DFT results

| crystal | symmetry | case | method | remark | hole conductivity effective mass (directional harmonic mean) [mₑ] | measured |
|---|---|---|---|---|---|---|
| alpha-GeS | - | +5.4% [100]/[010] shear strain | MS2 | - | 0.993 | unstrained GeS (orthorhombic layered, Pnma): hole mass = 2.44 m_e (along c, 77 K, ARPES) |
| Li$_2$GaAlO$_4$ (lithium gallium aluminum oxide) | #82 | - | PBEsol | doubtful | 3.272 | - |